First-principles data

At the r2SCAN level, the Zr(Si)–Naᵢ center in low quartz (silicon dioxide) shows a binding energy of the complex (Zr(Si)⁰ + Naᵢ¹⁺ -> (Zr(Si)–Naᵢ)¹⁺, positive if bound) of 0.17 eV.
Measurements on Cr2Mn3Ge3O12 (Ia-3d) find a volume of 10.80 Å³/atom (293 K, diffraction). At the r2SCAN+U level, Cr₂Mn₃Ge₃O₁₂ (Ia3̄d, No. 230) shows an atomic volume of 10.9 Å³ per atom.